- Al2Fe3Si3 (P-1, 16 atoms per cell, 293 K, diffraction): volume of the conventional unit cell (lab-measured) 200.6 Å³
- Ba2Ge (Pnma, 12 atoms per cell, diffraction): volume of the conventional unit cell (lab-measured) 461.1 Å³
- CuBr (F-43m, Z = 4, diffraction): volume of the conventional unit cell (lab-measured) 184.3 Å³
- Ni2In (β, Ni2In type, P63/mmc, 6 atoms per cell): volume of the conventional unit cell (lab-measured) 77.6 Å³
- H10C6SN2O (Pna21, Z = 4, 293 K, diffraction): volume of the conventional unit cell (lab-measured) 767.5 Å³
- ThInAu2 (Fm-3m, Z = 4, diffraction): volume of the conventional unit cell (lab-measured) 353.4 Å³
- BiRh (B8_1 (NiAs type), P63/mmc, 4 atoms per cell): volume of the conventional unit cell (lab-measured) 82.2 Å³
- Dy3Si3O10F (P21/c, Z = 4, diffraction): volume of the conventional unit cell (lab-measured) 846 Å³
- Yb3Sn2Pd2 (Pbcm, 56 atoms per cell, 293 K, diffraction): volume of the conventional unit cell (lab-measured) 1361 Å³
- Ba4Ti2Mn2O12 (12R, R-3m, hexagonal axes, 60 atoms per cell): volume of the conventional unit cell (lab-measured) 783.2 Å³
- MgSiO3 (Pnma, Z = 4, diffraction): volume of the conventional unit cell (lab-measured) 162.5 Å³
- FeH12C2N2Cl5O (P212121, 92 atoms per cell, 293 K, diffraction): volume of the conventional unit cell (lab-measured) 1078 Å³